| Crystal | Space group | System | observed | Functional | Result |
|---|---|---|---|---|---|
| silica | I4/mmm | - | SiO2 (P3121): formation enthalpy -910.9 kJ/mol (298 K, Kubaschewski thermochemical tables) | DFT (r2SCAN) | formation enthalpy -3.00 eV atom⁻¹ |
| RbAuS | Cmcm | - | - | r2SCAN+rVV10 | net spin moment 0.00 Bohr magnetons per atom |
| KNaTiO3 | C2/c | gap: G0W0 | - | the Bethe-Salpeter equation (on r2SCAN's bands) | S1 exciton binding energy (BSE) 1.875 eV; first bright exciton energy above S1 151 meV; offset above S1 of the lowest singlet exciton that is not optically dark 0.000 meV; total oscillator strength of the lowest bright exciton 0.55 per nm³; first bright exciton's oscillator strength in its most strongly absorbed polarisation 1.6 per nm³; ΔEST 100.5 meV |
| Ba2SeO | P4/mmm | - | - | DFT-PBEsol | incompressibility 49 GPa |
| CsLi2TaS4 | I-42m | - | - | DFT (r2SCAN) | ρ 3.58 g/cm3; crystal binding energy relative to isolated atoms 4.33 eV atom⁻¹ |
| LaHTe | P63/mmc | - | - | DFT-PBE | calculated Eg^dir 1.85 eV |
| 2H-tin disulfide | P-3m1 | - | a = 3.651, c = 5.904 Å (hexagonal, single crystal, halogen-free vapor transport, slightly sulfur deficient, X-ray diffraction), density 4.5 g/cm³ (berndtite, synthetic) | PBE+D3(BJ) | lattice parameter a 3.668 Å; c 5.781 Å; ρ 4.507 g/cm3; mean nearest-neighbour (NN) spacing 2.583 Å; shortest Sn–neighbor distance in the first coordination shell 2.583 Å; longest Sn bond length in the first coordination shell 2.583 Å |
| CsCo2In9 | P6/mmm | - | - | DFT (r2SCAN) | ρ 7.39 g/cm3; decomposition energy ΔEd (compound minus competing phases) 7 meV per atom; crystal binding energy relative to isolated atoms 2.76 eV atom⁻¹; density of states at the Fermi energy 0.24 per eV per atom |
| Mg2PtP | P63/mmc | - | - | DFT-PBEsol | formation enthalpy -0.52 eV atom⁻¹ |
| Na4InBr5 | I4/mmm | - | - | perturbation theory for the dielectric response (r2SCAN) | high-frequency relative permittivity used in polaron modelling 3.76 |
| delafossite AgRhO2 | - | temperature: 300 | - | Boltzmann equation in r2SCAN | directionally averaged lattice contribution to the thermal conductivity at 300 K (DFT, r2SCAN) 61.7 W/m·K; smallest principal value of the lattice thermal conductivity tensor at 300 K from the Boltzmann transport equation with r²SCAN 39.20 W/m·K; κL,max/κL,min at 300 K (r2SCAN, BTE) 1.86; r2SCAN Boltzmann-equation mean phonon linewidth relative to frequency at 300 K 0.7 %; fraction of the phonon thermal conductivity carried by interband tunneling at 300 K (r2SCAN BTE) 0.0 % |
| YRh3B2 | P6/mmm | - | - | DFT-PBEsol | V/N 12.9 A^3/atom |